Within r2SCAN+rVV10, amorphous Al2O3-ZrO2-TiO2-HfO2 (24.4 mol% ZrO2, 15.3 mol% TiO2 and 7.6 mol% HfO2, balance Al2O3) (remark: a learned potential made the glass) is found to have a mean Born charge (Al) of 2.95 e, a mean Born charge (Hf) of 4.68 e, a mean Born charge (O) of -2.09 e, a mean Born charge (Ti) of 4.32 e and a mean Born charge (Zr) of 4.74 e.
Within r2SCAN+rVV10 with HSE06 band edges, the Mg self-interstitial (Mg_i) in ordered Mg0.75Zn0.25Te in P-43m (in the growth that favours it most) is found to have a formation energy with Fermi level at valence band top (charge +2) of -1.23 eV and a formation energy with Fermi level at valence band top (charge 0) of 3.48 eV.
Zn2(BO3)Br in R-3c was studied in r2SCAN meta-GGA, where its hole mass (in the ab plane) equals 8.7 m_e and its hole mass (along c) equals 6.2 m_e.
Within HSE06 hybrid DFT, antisite Zn on the Ag sublattice (Zn_Ag) in Ag2ZnSiS4 in Pmn21 is found to have a transition level above valence band (+1/0) of 2.50 eV, a transition level below conduction band (+1/0) of 0.04 eV, a transition level above valence band (0/-1) of 2.52 eV and a transition level below conduction band (0/-1) of 0.02 eV.
Within DFT (PBEsol), Ba4Pt4ZnCd3 in Imm2 is found to have a volume of 27 Å³/atom.
CrNi6Al in P4/mmm was studied in r2SCAN meta-GGA, where its volume equals 11 Å³/atom.
Within HSE06 hybrid DFT, PbGe2S6 in Fdd2 (remark: doubtful: the result may owe much to the strain of another method's geometry) is found to have a theoretical smallest direct gap of 1.345 eV.
the AlPSb (Sb fraction 0.75)/HgMgSe (Hg fraction 0.3125) interface, strained to AlP0.25Sb0.75 (110) was studied in HSE06 + spin-orbit coupling (remark: this method failed a lab check: barrier for electrons), where its electron barrier from the first layer into the second equals -0.782 eV.
Within DFT (PBEsol), Ta2V2W3 in R-3m is found to have a volume of 15 Å³/atom.
Cu3AsS4 in I-42m was studied in r2SCAN meta-GGA, where its formation energy equals -0.3 eV/atom. In experiments on Cu3AsS4 (enargite, Pmn21), the formation enthalpy is -179 kJ/mol (298.15 K).
Negative charge carriers (e⁻) in Au2SbS2 in C2/m was studied in r2SCAN + spin-orbit coupling (remark: The undoped crystal's own electrons and holes change the coefficient by 10 μV/K or more up to 10¹⁹ per cm³ at 900 K, and the second set's often at heavier doping and lower temperature too. Those values hang on the gap, and on giving electrons and holes the same relaxation time. r2SCAN usually makes a gap too narrow. HSE06 gives these bands a gap of 1.18 eV), where its Seebeck coefficient at 900 K (doping 1e+18 per cm³) equals -376 μV/K, its Seebeck coefficient at 900 K (doping 1e+19 per cm³) equals -374 μV/K, its Seebeck coefficient at 900 K (doping 1e+20 per cm³) equals -189 μV/K and its Seebeck coefficient at 900 K (doping 1e+21 per cm³) equals -51 μV/K.
A (102) slab of BaCuTeF in P4/nmm was studied in r2SCAN meta-GGA, where its surface energy equals 0.4 J/m2.
A randomly mixed alloy of Cu2ZnGeS2Se2 in I-42m was studied in r2SCAN meta-GGA, where its mean nearest neighbour distances (Cu–S) equals 2.28 Å, its mean nearest neighbour distances (Cu–Se) equals 2.40 Å, its mean nearest neighbour distances (Zn–S) equals 2.37 Å, its mean nearest neighbour distances (Zn–Se) equals 2.46 Å, its mean nearest neighbour distances (Ge–S) equals 2.28 Å and its mean nearest neighbour distances (Ge–Se) equals 2.39 Å.
CdGa4Sb4Se in R3m (-1.6% biaxial strain in the (0001) plane) was studied in r2SCAN meta-GGA, where its energy relative to the unstrained cell equals 5.902 meV/atom and its mean in-plane stress, positive in tension equals -1.997 GPa.
Within DFT (PBEsol), La4FeCuCo2Ge8 in Cm is found to have a density of states within about 0.4 eV of the Fermi level of 0.587 states/eV per atom.
Ag2CuO(SeO3) in P21/m was studied in r2SCAN+rVV10, where its largest atomic moment equals 0.58 μB, its magnetisation equals 0.00 T and its lead of parallel spins over the best other order equals -5 meV per magnetic atom.
Within r2SCAN meta-GGA, BaCuO2 in Cmcm (at 300 K) is found to have a lattice thermal conductivity within one 100 nm grain (a) of 2.7 W/(m K), a lattice thermal conductivity within one 100 nm grain (b) of 2.7 W/(m K) and a lattice thermal conductivity within one 100 nm grain (c) of 5.2 W/(m K).
Ni2Si in Pnma was studied in HSE06 hybrid DFT, where its lattice constant a equals 5.100 Å, its lattice constant b equals 3.638 Å and its lattice constant c equals 6.925 Å. Experiment gives it a = 7.061, b = 4.992, c = 3.741 Å (orthorhombic Co2Si-type, 300 K, Pbnm setting, powder x-ray diffraction, on the paper's own axes).
The Pb vacancy (V_Pb) in rock-salt PbTe (in the growth that favours it most) was studied in r2SCAN+rVV10 with HSE06 band edges (remark: further charges may be stable), where its formation energy with Fermi level in mid gap equals 0.07 eV.
Within r2SCAN meta-GGA, Pd5AgAs in P4/mmm is found to have a unscreened plasma energy of free electrons of 3.64 eV, a least unscreened plasma energy over polarisations of 3.58 eV, a plasmonic quality −ε1/ε2 at 633 nm of 0.12, a sunlight absorbed by an opaque piece of 38 %, a daylight through a 10 nm film of 25 % and a width of hyperbolic range of 0.00 eV.
CaRuRhB2 in I-4m2 was studied in r2SCAN meta-GGA, where its quadrupole coupling size (B) equals 1.65 MHz and its highest NQR line (B) equals 0.834 MHz.
TlY(SO4)2 in C2/m was studied in r2SCAN shifted to the HSE06 gap + spin-orbit coupling, where its refractive index at 589 nm (at 7° from a) equals 1.64, its refractive index at 589 nm (along b) equals 1.65 and its refractive index at 589 nm (nearly perpendicular to the ab plane) equals 1.67.
Within r2SCAN+rVV10, AgCuIn2Te2Se2 in C2 is found to have a mean Bader charge (Ag) of 0.22 e, a mean Bader charge (Cu) of 0.33 e, a mean Bader charge (In) of 0.96 e, a mean Bader charge (Te) of -0.49 e and a mean Bader charge (Se) of -0.75 e.
Within r2SCAN meta-GGA, BiCdS2Cl in Pnma is found to have a gap slope with pressure of 38.4 meV/GPa, a theoretical gap slope with log volume of -1.58 eV, a theoretical least direct gap slope with log volume of -1.58 eV and a hydrostatic bulk modulus of 41.2 GPa.
Within r2SCAN meta-GGA, Sc3HfAu4 in R-3m is found to have a mean Bader charge (Sc) of 1.65 e, a mean Bader charge (Hf) of 1.78 e and a mean Bader charge (Au) of -1.68 e.
Within r2SCAN meta-GGA, Cs2SrPuO4 in P2/m is found to have a formation energy of -2.6 eV/atom.
Au(111) on Re(0001) was studied in r2SCAN+rVV10, where its work of separation equals 3.17 J/m², its shortest distance across equals 2.71 Å and its contact potential equals 0.180 eV.
Within r2SCAN meta-GGA, MgCr2B6 in Immm is found to have a theoretical band gap of 0.0 eV.
Within DFT (PBEsol), Nb2Ag in P4/nmm is found to have a bulk modulus of 170 GPa.
Within r2SCAN meta-GGA, Cr2GaC in R-3m is found to have a permittivity at 633 nm (ε1) of 2.2 and a permittivity at 633 nm (ε2) of 25.
Within r2SCAN meta-GGA, Mn2Pd3Cu in Pmmm is found to have an elastic constant (C44) of 95.4 GPa, an elastic constant (C55) of 58.6 GPa and an elastic constant (C66) of 98.6 GPa.
ScNi5Al2 in I4/mmm was studied in r2SCAN meta-GGA, where its quadrupole coupling size (Al) equals 1.25 MHz and its highest NQR line (Al) equals 0.374 MHz.